r2SCAN meta-GGA predicts that TaW2Si6 (C222, #21) has an absorption cross section per unit volume of a small sphere in water from 400 to 700 nm of 6.6 μm²/μm³ and an absorption cross section per unit volume of a small sphere in water from 700 to 1350 nm of 2.4 μm²/μm³.
r2SCAN meta-GGA predicts that LaAgAlTaO6 (F-43m, #216) has a mass density of 7.90 g/cm³, a decomposition energy (negative if stable) of 98 meV atom⁻¹ and a cohesive energy of the solid of 6.43 eV per atom.
r2SCAN meta-GGA predicts that Ca5VN5 (Pbcm, #57) has an elastic constant C44 of 58.1 GPa, an elastic constant C55 of 56.8 GPa and an elastic constant C66 of 39.8 GPa.
r2SCAN+U predicts that Ni5SiO8 (F-43m) has an E_form of -1.5 eV per atom.
When unstrained CuAlO2 (R-3m) is measured, the static permittivity is 9.3 (single crystal, in the basal plane, infrared reflectance and fringe fit). r2SCAN meta-GGA gives delafossite CuAlO2 (R-3m, #166) (uniaxial strain ε = -0.8% along [11-20]) a static k value of 9.
r2SCAN+rVV10 gives CaZn2Ge2 (I4/mmm, #139) a mass density of 5.55 g/cm³, a decomposition energy (negative if stable) of 15 meV atom⁻¹, a cohesive energy of the solid of 3.12 eV per atom and a DOS at E_F of 0.22 per eV per atom.
r2SCAN+rVV10 gives C11H11F3N2O3S (P-1, #2) a volume of 10 Å³ per atom.
r2SCAN meta-GGA gives Ni4InSn6 (I-42m, #121) an unscreened Drude plasma frequency ħω_p of 4.47 eV, a lowest principal unscreened plasma frequency of 4.40 eV, a ħω of the lowest plasmon of 13.83 eV, a −ε′/ε″ (633 nm) of 0.17, a solar-weighted absorptance of an optically thick sample of 34 % and a visible light transmittance of a 10 nm film of 23 %.
r2SCAN meta-GGA predicts that Ti2Nb5 (I4/mmm, #139) has a Fermi-level DOS projected onto Ti 3d orbitals (per eV per Ti atom) of 1.33 and a Fermi-level DOS projected onto Nb 4d orbitals (per eV per Nb atom) of 1.14.
r2SCAN meta-GGA predicts that a dilute Y impurity in Sr2CoScAsO3 (P4/nmm, #129) (remark: it replaces Sc) has a solution enthalpy at the solid solubility limit of 0.73 eV and a volume change of the host lattice of 10.6 Å³ per solute atom.
HSE06 hybrid DFT predicts that AuGaTe2 (I-42d, #122) (remark: doubtful: the gap is so narrow that the bands may be inverted) has a conduction-band effective mass of 0.02 m0.
r2SCAN meta-GGA gives the 99Ru Mössbauer spectrum of La2Ru2In (Immm) a Ru isomer shift relative to Ru metal of 0.03 mm/s, a Ru quadrupole coupling constant of -0.08 mm/s, an EFG tensor eigenvalue V_zz for Ru of -0.99 ×10²¹ V/m² and a ruthenium electric field gradient (EFG) asymmetry parameter of 0.36.
DFT-LDA gives VMnCoPt (Pmmm, #47) a total magnetic moment per atom of 0.3 μB per atom.
r2SCAN meta-GGA predicts that Ti5Co (P6_3/mmc, #194) has a worst-axis ρ_0λ of 17.6 ×10⁻¹⁶ Ω m² and a degree of spin polarization of the current of 16 %.
r2SCAN meta-GGA gives cubic double perovskite Ba2ZnWO6(1 0 0) surface (terminated by half a layer of Ba, with O beneath, from the bulk band edges) a surface IP of 3.9 eV.
r2SCAN meta-GGA predicts that Sc3Ge2SbTe8 (Cm, #8) has an electronic part of the relative permittivity (ε_el) of 16.78.